Ba$_{4}$ZnCd (space group P4/mmm, No. 123) (1 + 1 superlattice) was studied in hybrid DFT (HSE06), where its calculated E$_{gap}$ equals 0.0 eV. LiPdAlF$_{6}$ (space group P$\bar{3}$1c, No. 163) was studied in DFT (r2SCAN), where its calculated E$_{gap}$ equals 2.7 eV. Within DFT (r2SCAN), Y4O5 (space group P-43m) is found to have a calculated E$_{gap}$ of 0.0 eV. Within hybrid DFT (HSE06), Pb4AlSb3O13 (space group R3m) is found to have a calculated E$_{gap}$ of 2.2 eV. Within hybrid DFT (HSE06), Pt$_{2}$Ag$_{3}$Au$_{3}$ (space group Immm, No. 71) is found to have a calculated E$_{gap}$ of 0.0 eV. Within r2SCAN+rVV10, NiCu6 (space group C2/m) (-1.5% uniaxial strain along [010]) is found to have a calculated E$_{gap}$ of 0.0 eV. Within hybrid DFT (HSE06), Sc2C (space group P-3m1) is found to have a calculated E$_{gap}$ of 0.0 eV. Within DFT (r2SCAN), Sc$_{4}$Ta$_{2}$B$_{6}$N$_{3}$ (space group P$\bar{3}$m1, No. 164) is found to have a calculated E$_{gap}$ of 0.0 eV. Hg4ZnS5 (space group I-4m2) (+1% uniaxial strain along [100]) was studied in DFT (r2SCAN), where its calculated E$_{gap}$ equals 0.2 eV. Within hybrid DFT (HSE06), GeTaS$_{2}$ (space group P6$_{3}$/mmc, No. 194) is found to have a calculated E$_{gap}$ of 0.0 eV. Na$_{3}$LiCd$_{2}$Ge$_{2}$Se$_{8}$ (space group P$\bar{4}$, No. 81) was studied in hybrid DFT (HSE06), where its calculated E$_{gap}$ equals 2.6 eV. HgZn$_{6}$Se$_{7}$ (space group R3m, No. 160) was studied in r2SCAN+rVV10, where its calculated E$_{gap}$ equals 0.7 eV. Within hybrid DFT (HSE06), Eu2Be2GeO7 (space group P-421m) is found to have a calculated E$_{gap}$ of 3.4 eV. Within hybrid DFT (HSE06), Ba$_{4}$Mn$_{3}$TiO$_{12}$ (space group R$\bar{3}$m, No. 166) is found to have a calculated E$_{gap}$ of 3.6 eV. Within hybrid DFT (HSE06), GeTe (space group Pmmn, No. 59) is found to have a calculated E$_{gap}$ of 0.5 eV. Experimentally, GeTe (distorted rock salt, R3m) has a band gap of 0.6 eV. BeICl (space group C2/m, No. 12) was studied in hybrid DFT (HSE06), where its calculated E$_{gap}$ equals 5.8 eV. Hf$_{2}$GaC (space group R$\bar{3}$m, No. 166) (-1.5% uniaxial strain along [11-20]) was studied in HISS, where its calculated E$_{gap}$ equals 0.0 eV. GaSnCl$_{3}$ (space group R$\bar{3}$, No. 148) was studied in hybrid DFT (HSE06), where its calculated E$_{gap}$ equals 3.8 eV. Cs$_{2}$Ca$_{3}$Br$_{8}$ (space group C2/m, No. 12) was studied in hybrid DFT (HSE06), where its calculated E$_{gap}$ equals 5.7 eV. Li23Nb8O32 (space group Cm) was studied in hybrid DFT (HSE06), where its calculated E$_{gap}$ equals 1.0 eV. Within hybrid DFT (HSE06), Pb$_{4}$Cd$_{2}$Se$_{5}$Te (space group P$\bar{3}$m1, No. 164) (+1.5% biaxial strain in the (0001) plane, other dimensions held) is found to have a calculated E$_{gap}$ of 0.9 eV. Within r2SCAN+rVV10, Mn$_{3}$Se$_{2}$S (space group Cc, No. 9) is found to have a calculated E$_{gap}$ of 2.1 eV. Cs2PBr5 (space group I4mm) was studied in hybrid DFT (HSE06), where its calculated E$_{gap}$ equals 3.1 eV. Within r2SCAN+rVV10, C$_{7}$H$_{8}$O$_{3}$ (space group P$\bar{1}$, No. 2) is found to have a calculated E$_{gap}$ of 3.3 eV.